DFT (r2SCAN) run on edgarbaileyite (Hg6Si2O7) finished: V/N = 17 Å³/atom; vs observed: volume = 16.74 Å³/atom (diffraction)
r2SCAN+rVV10 run on Cs2Sn2As2Se in C2/m, monoclinic finished: N(EF) including spin-orbit coupling = 0.24 per eV per atom
DFT-PBEsol run on delafossite silver aluminum oxide in R-3m, rhombohedral, uniaxial strain ∥ [11-20]: -1.5% finished: energy at which optical absorption first reaches 10 per micrometre = 2.856 eV, 589 nm reflectivity = 21.77 %, optical constant n at 589 nm = 2.750, k (589 nm) = 0.000, optical constant n at 193 nm = 0.925, k (193 nm) = 0.874
DFT (r2SCAN) run on Hf5RuZn4 in P4/mmm, tetragonal finished: R at λ = 450 nm = 53 %, R at λ = 550 nm = 56 %, R at λ = 633 nm = 58 %, R at λ = 650 nm = 58 %
PBEsol+DMFT at 600 K with a fixed double counting run on Zr2Nb6Mn9Be2 in P-6m2, double counting: fixed, bands: pbesol, kelvin: 600 finished: proportion of states on the magnetic ions at the poorer edge of the DMFT band gap, defined as 0 if the gap is absent or set by a broad band = 0.00 %
DFT (r2SCAN) run on Rb2Te2 in P-62m, hexagonal finished: NLO coefficient d_powder = 0.08 pm/V, maximum SHG coefficient d for parallel pump and harmonic polarizations = 0.12 pm/V, Miller δ = 0.003 pm/V
r2SCAN shifted to the HSE06 gap run on CuInCr4S8 in F-43m, cubic finished: direct optical absorption coefficient α at λ = 589 nm = 2.7 per μm, maximum theoretical PV efficiency for a 0.5-micrometer-thick absorber (direct absorption only) = 24.9 %
DFT (r2SCAN) run on AgAsS2 in C2/c finished: elastic stiffness constant C44 = 7.3 GPa, elastic stiffness constant C55 = 19.6 GPa, elastic stiffness constant C66 = 6.1 GPa, elastic stiffness constant C15 = -0.7 GPa, elastic stiffness constant C25 = 6.7 GPa, elastic stiffness constant C35 = -16.1 GPa
r2SCAN+rVV10 with HSE06 band edges run on Pd3P2S8 (palladium thiophosphate) in P-3m1, trigonal, S self-interstitial (S_i), at the chemical potential limit most favorable to the defect finished: defect formation energy ΔHD,q (q = +2, EF = EV) = 0.32 eV, defect formation energy ΔHD,q (q = +1, EF = EV) = 0.78 eV, defect formation energy ΔHD,q (q = 0, EF = EV) = 1.48 eV, defect formation energy ΔHD,q (q = -1, EF = EV) = 3.54 eV
hybrid DFT (HSE06) run on MgCu2Ga in P4/mmm, tetragonal, [100], [001] shear strain component = +1.2% finished: lowest zone-center optical phonon frequency (negative if imaginary) = 78.18 cm^-1
r2SCAN+rVV10 run on amorphous Ta50Bi45Ge5 oxide (remark: a learned potential made the glass) finished: volumetric mass density = 7.97 g cm⁻³
r2SCAN+rVV10 run on RbTlPbBr6 in P312, trigonal finished: formation energy from the elements = -1.0 eV/atom
WC run on InAl3Sb4 in Fmmm, orthorhombic finished: average DOS within approximately ±0.2 eV of the Fermi level = 0.558 states/eV per atom
DFT (r2SCAN) run on cubic BaNbO3 finished: formation energy from the elements = -3.2 eV/atom
hybrid DFT (HSE06) run on Ba2CuN2 in I4/mmm, tetragonal finished: theoretical band gap = 0.0 eV
DFT (r2SCAN) run on MgHfAu6 in C2/m, monoclinic finished: Hf 5d orbital occupancy per atom = 3.2, band center ε_5d − EF of occupied Hf states = -3.38 eV, Au 5d orbital occupancy per atom = 9.7, band center ε_5d − EF of occupied Au states = -4.96 eV